Formula & Space group & System & Method & Remark & Result & lab value \\
\hline
monoclinic SrCuMgF6 & C2/c, monoclinic & - & r2SCAN+U & - & magnitude of CQ(Cu) 161 MHz; highest pure quadrupole resonance frequency of copper 80.3 MHz; main component Vzz of the EFG tensor at Mg -0.53 ×10²¹ V/m²; η of the EFG at Mg 0.65; magnitude of CQ(Mg) 2.55 MHz; highest pure quadrupole resonance frequency of magnesium 0.715 MHz & - \\
trigonal La2O3 (0001) covered by TiSe2 (0001) & - & - & r2SCAN+rVV10 & this method failed a lab check: work of separation & work of separation (WoS) 0.38 J/m2 & - \\
hexagonal KLiBeF4 & P6_3, hexagonal & - & r²SCAN & - & C11 56.9 GPa; C12 28.8 GPa; C13 23.0 GPa; C33 82.2 GPa; C44 20.2 GPa & - \\
orthorhombic Sn2BiAsSe5 & Cmc2_1, orthorhombic & - & r²SCAN & - & atomic volume 29.8 Å³ per atom & - \\
orthorhombic Ca2In6Ga & Cmmm, orthorhombic & - & r²SCAN & - & width of the hyperbolic frequency range 0.00 eV; interband ε2 averaged over 800–2500 nm 55 & - \\
wurtzite boron phosphide & - & - & QSGW with the vertex & - & vertex-corrected QSGW band gap 1.98 eV; minimum direct band gap from QSGW with vertex corrections 3.90 eV & BP (F-43m): band gap 2.0 eV (298 K), smallest direct gap 4.25 eV (film, photo- and electroreflectance) \\
monoclinic SrCaAg4S4 & C2/m, monoclinic & - & r²SCAN & - & conduction-band effective mass 0.20 mₑ & - \\
rhombohedral magnesium orthotellurate & R-3, rhombohedral & - & r²SCAN & - & atomic volume 11.0 Å³ per atom & - \\
Bi2SiO5 & Cmc21 & - & HSE06, on the structure from r2SCAN+rVV10, of the electrons alone, at long wavelengths & - & refractive index from the HSE06 hybrid functional 2.104; HSE06 birefringence 0.135 & - \\
monoclinic KPdNpTe3 & P2_1/m, monoclinic & - & r2SCAN+rVV10 & - & average Bader charge of K 0.80 e; average Bader charge of Pd -0.22 e; average Bader charge of Np 1.63 e; average Bader charge of Te -0.74 e & - \\
AgAsSe2 & R-3 & - & r2SCAN+rVV10 & - & shortest As–Se distance 2.39 angstrom; shortest Ag–Se distance 2.68 angstrom & - \\
tetragonal Mo2O(PO4) & I4_1/amd, tetragonal & - & r2SCAN+U & - & max. atomic moment 1.44 Bohr magnetons; magnetization 0.00 T; magnetic energy difference ΔE = E_other − EFM (lowest-energy other order) -33 meV per magnetic atom & - \\
orthorhombic terbium scandate & Pnma, orthorhombic & - & r²SCAN & 4f moments left out & total magnetic moment per atom 0.00 μB/atom & - \\
tetragonal USbTe & P4/nmm, tetragonal & neutral Sb vacancy (V_Sb), 24-site supercell & PBEsol+SOC & doubtful & net magnetic moment of the simulation cell (spin only) 16.79 Bohr magnetons & - \\
TlHSO4 & P21/c & - & r2SCAN+rVV10 & - & atomic volume 13.9 Å³ per atom & - \\
orthorhombic LaY5In6 & Immm, orthorhombic & - & r²SCAN & - & average atomic basin volume of lanthanum from Bader analysis 25.6 Å3; average atomic basin volume of yttrium from Bader analysis 18.7 Å3; average atomic basin volume of indium from Bader analysis 34.5 Å3 & - \\